Computed values

We ran r2SCAN on β-O7P2Zn2 (space group C2/m, no. 12) and found that its energy above hull is 10 meV/atom, its cohesive energy is 4.87 eV/atom and its density is 4.28 g/cm³. Experiment gives O7P2Zn2 (α, C2/c) a density of 4.1 g/cm³ (directly measured density).
We ran r2SCAN+rVV10 on As2MnS4 (space group C2/m, no. 12) and found that its bulk over shear modulus is 2.28, its longitudinal sound speed is 3.52 km/s, its transverse sound speed is 1.85 km/s, its mean sound speed is 2.07 km/s, its Debye temperature is 222 K and its minimum lattice thermal conductivity is 0.52 W/(m K).
We ran r2SCAN+D4 on AlB2-type B2Hf (space group P6/mmm, no. 191) and found that its formation energy is -1.10 eV per atom. Measurements on it find a formation enthalpy of -319.6 kJ/mol (298 K, vapour pressure).
We ran r2SCAN on copper germanide (Cu5Ge) (space group C2/m, no. 12) and found that its states at the Fermi level per eV per atom of its element (Cu 3d) is 0.10, its states at the Fermi level per eV per atom of its element (Ge 4s) is 0.069 and its states at the Fermi level per eV per atom of its element (Ge 4p) is 0.47.
When the Er3Si5/ZnTe(001) interface is calculated with r2SCAN, the interface energy is 0.19 J/m².
When FeGeScSe5 (space group P-1, no. 2) is calculated with r2SCAN+rVV10, the density is 4.78 g/cm³, the energy above competing phases is 100 meV/atom and the cohesive energy is 4.09 eV/atom.
When rock-salt BaO is calculated with LDA, the shear modulus is 40 GPa and the Young's modulus is 103 GPa. Experimentally, BaO (Fm-3m) has a shear modulus of 36 GPa (298 K).
We ran HSE06 on a neutral O vacancy (site 2 of 4) in LaScGe2O7 (space group C2) (33-atom cell) and found that its calculated widest gap near the Fermi level is 4.399 eV and its calculated gap between filled and empty levels is 4.399 eV.